{"compound": "ScPdSn", "space_group": "P-62c", "method": "r2SCAN", "shear modulus [GPa]": 55, "Young's modulus [GPa]": 143}
{"compound": "Sc2Co2Sn2C (scandium cobalt tin carbide)", "space_group": "#12", "method": "r2SCAN", "shear modulus [GPa]": 41.9, "Young's modulus [GPa]": 110, "Poisson ratio": 0.31, "density [g/cm³]": 6.51, "hydrostatic bulk modulus [GPa]": 97.9, "universal anisotropy index": 0.72}
{"compound": "In8BiAs7 (indium bismuth arsenide)", "space_group": "#216", "method": "r2SCAN", "shear modulus [GPa]": 26, "Young's modulus [GPa]": 68}
{"compound": "intermetallic La2Cu3ZnAl4", "space_group": "#115", "method": "r2SCAN", "shear modulus [GPa]": 45.5, "Young's modulus [GPa]": 116, "Poisson ratio": 0.28, "density [g/cm³]": 5.61, "hydrostatic bulk modulus [GPa]": 86.9, "universal anisotropy index": 0.49}
{"compound": "AgSn2TeSe3", "space_group": "#166", "method": "r2SCAN+rVV10", "shear modulus [GPa]": 8.2, "Young's modulus [GPa]": 23.4, "Poisson ratio": 0.42, "density [g/cm³]": 6.11, "hydrostatic bulk modulus [GPa]": 49.8}
{"compound": "Mg14ZnNiO16 (magnesium zinc nickel oxide)", "space_group": "#47", "method": "r2SCAN+U", "shear modulus [GPa]": 129, "Young's modulus [GPa]": 309, "Poisson ratio": 0.20, "density [g/cm³]": 4.02, "hydrostatic bulk modulus [GPa]": 171, "universal anisotropy index": 0.13}
{"compound": "MgMnRu2C (magnesium manganese ruthenium carbide)", "space_group": "#123", "method": "r2SCAN", "shear modulus [GPa]": 103, "Young's modulus [GPa]": 260, "Poisson ratio": 0.27, "density [g/cm³]": 7.51, "hydrostatic bulk modulus [GPa]": 182, "universal anisotropy index": 0.62}
{"compound": "CaZrO3 (calcium zirconium oxide)", "space_group": "#99", "method": "r2SCAN", "shear modulus [GPa]": 23.4, "Young's modulus [GPa]": 66.1, "Poisson ratio": 0.41, "density [g/cm³]": 4.20, "hydrostatic bulk modulus [GPa]": 117, "universal anisotropy index": 26, "experiment": "CaZrO3 (Pnma): Young's modulus 180 GPa (ceramic), bulk modulus 154 GPa (high-pressure diffraction); CaZrO3 (perovskite type, Pnma): density 4.621 g/cm³ (X-ray cell volume)"}
{"compound": "intermetallic ScFe2", "space_group": "#227", "method": "r2SCAN", "shear modulus [GPa]": 65.3, "Young's modulus [GPa]": 164, "Poisson ratio": 0.26, "density [g/cm³]": 5.96, "hydrostatic bulk modulus [GPa]": 113, "universal anisotropy index": 0.20}
{"compound": "RhTi3Se6 (rhodium titanium selenide)", "space_group": "#148", "method": "r2SCAN", "shear modulus [GPa]": 29, "Young's modulus [GPa]": 76}
{"compound": "RhPdGe2 (rhodium palladium germanide)", "space_group": "#11", "method": "r2SCAN", "shear modulus [GPa]": 58.8, "Young's modulus [GPa]": 157, "Poisson ratio": 0.33, "density [g/cm³]": 9.43, "hydrostatic bulk modulus [GPa]": 152, "universal anisotropy index": 1.9}
{"compound": "Sn4BiSb2", "space_group": "R-3m", "method": "r2SCAN+rVV10", "shear modulus [GPa]": 28.3, "Young's modulus [GPa]": 71.1, "Poisson ratio": 0.25, "density [g/cm³]": 7.43, "hydrostatic bulk modulus [GPa]": 48.1, "universal anisotropy index": 1.1}